Calculated properties

[PBE+D3(BJ)] wurtzite CdSe, (0001) plane strained biaxially by -3%: m_h* (harmonic average over directions) = 0.179 m0, E(ε) − E(0) = 13.10 meV atom⁻¹, mean in-plane normal stress in the tension-positive convention = -2.456 GPa [expt.: unstrained CdSe (P63mc): hole mass = 0.6 m_e (density-of-states)]
[r2SCAN] CdS2O7 (P1): calculated minimum vertical gap between the valence and conduction bands = 4.84 eV
[PBEsol] Ge2SiC (P-4m2), -3% strain along the [001] axis, no transverse cell relaxation: calculated bandgap energy = 0.00 eV
[PBE] Cr2ErB6 (Immm): elastic shear modulus = 174.2 GPa, elastic modulus (E) = 420 GPa
[r2SCAN] LiGe (P4/mmm): formation energy = -0.26 eV per atom
[r2SCAN] Co2ReNb3 (P4/mmm): max. atomic moment = 1.73 μB, saturation magnetization = 0.47 T, absolute DOS spin polarization at E_F = 32 %, min(E_non-FM) − E_FM = 6 meV per magnetic atom
[r2SCAN] Pb3ZrHf2O9 (P4mm) (remark: doubtful: it includes the strain energy of another functional's geometry): formation energy = -2.82 eV per atom
[PBEsol] AlRuTi2 (Fm-3m): theoretical density = 6.244 g/cc, avg. NN distance r_NN = 2.684 Å, unit-cell parameter a = 6.197 Å, mean Ru-site bond distance (CN = 12) = 2.822 Å
[HSE06] CaTlI3 (Cmcm): calculated bandgap energy = 4.09 eV
[PBE] Ni3TiY4O12 (P-1): total magnetic moment per atom = 0.20 μB/atom
[PET-OMAD-S (machine-learned potential)] ilmenite-type MgSiO3, at 6 gigapascals: shear modulus (VRH average) = 134.6 GPa, E_Hill = 336.6 GPa, stiffness matrix element C11 = 463.0 GPa, stiffness matrix element C12 = 161.8 GPa, stiffness matrix element C13 = 102.5 GPa, stiffness matrix element C33 = 381.9 GPa [expt.: MgSiO3 (R-3) at ambient pressure: shear modulus = 132 GPa (single crystal, Brillouin spectroscopy at room conditions); MgSiO3 (ilmenite structure, R-3) at ambient pressure: C13 = 70 GPa (298 K), C33 = 382 GPa (298 K); MgSiO3 (ilmenite, R-3) at ambient pressure: C11 = 472 GPa (single crystal), C12 = 168 GPa (single crystal); MgSiO3 (phase not stated) at ambient pressure: Young's modulus = 90 GPa (ceramic)]
[r2SCAN] Cd2CaP2 (P-3m1), with the lattice vectors of CaCd2As2: lowest optical phonon frequency at Γ (imaginary shown as negative) = 70.53 cm-1
[r2SCAN] FeNa2Se2 (Ibam): formation energy = -0.97 eV per atom
[PBE] CuBa2NaO4 (I4/mmm): theoretical density = 5.38 g/cc, energy above the convex hull of competing phases = -38 meV atom⁻¹, cohesive energy = 4.41 eV per atom
[r2SCAN, of the electrons alone, at long wavelengths] BiAgCs2I6 (I4/m): refractive index (RI) = 2.382, n_max − n_min = 0.032
[r2SCAN+U] MoOF (Pmn21): theoretical density = 5.58 g/cc, energy above the convex hull of competing phases = 46 meV atom⁻¹